Calculated properties

Yb2SiO4(CO3) [P-1]; DFT-HSE06; theoretical least direct gap 4.34 eV
NiGaO3 [Pna21]; r2SCAN+U; theoretical least direct gap 0.25 eV
Zn4ZrTiO8 [C2/m]; DFT-HSE06; theoretical least direct gap 3.80 eV; theoretical band gap with spin-orbit coupling 3.54 eV
Ba3P2Se8 [P21/c]; DFT-HSE06; theoretical least direct gap 2.04 eV; theoretical band gap with spin-orbit coupling 2.04 eV
TlCeF5 [Immm]; DFT-HSE06; theoretical least direct gap 3.17 eV; theoretical band gap with spin-orbit coupling 3.06 eV; theoretical least direct gap with spin-orbit coupling 3.06 eV
SnV2O6 [P42/mnm]; DFT-HSE06; theoretical least direct gap 2.62 eV
MnSiO3 [P21/c]; DFT-HSE06; theoretical least direct gap 4.31 eV
Ag2MgSiS4 [Pc]; r2SCANh; theoretical least direct gap 3.26 eV; theoretical band gap with spin-orbit coupling 3.13 eV; density 3.79 g/cm³; energy above competing phases -1 meV/atom
C8H7BrO4 [P21/c]; r2SCAN+rVV10; theoretical least direct gap 2.22 eV
Pb3EuI8 [R-3m]; DFT-HSE06; theoretical least direct gap 2.20 eV
RbBaPuO4 [I4mm]; DFT-HSE06; theoretical least direct gap 3.13 eV
BaLaFeTiO6 [F-43m]; DFT-HSE06; theoretical least direct gap 3.39 eV
CdAlSbTe [R3m]; GW (G₀W₀@r2SCAN); theoretical least direct gap 2.00 eV; quasiparticle weight at valence top 0.78; quasiparticle weight at conduction bottom 0.79; theoretical band gap with spin-orbit coupling 1.77 eV; theoretical least direct gap with spin-orbit coupling 1.77 eV
Ba2CuPaS5 [Cmc21]; r2SCAN+rVV10; theoretical least direct gap 0.80 eV; theoretical band gap with spin-orbit coupling 0.47 eV
Cd4Be3Si3O12Te [P-43n]; DFT-HSE06; theoretical least direct gap 4.27 eV; theoretical band gap with spin-orbit coupling 4.11 eV; theoretical least direct gap with spin-orbit coupling 4.12 eV
lead(II) oxide (PbO) [Fmm2]; r2SCAN+rVV10; theoretical least direct gap 2.46 eV; theoretical band gap with spin-orbit coupling 1.99 eV; vs expt.: PbO (P4/nmm): smallest direct gap 2.84 eV (300 K, optical absorption); PbO (α-PbO litharge, tetragonal, P4/nmm): band gap 1.92 eV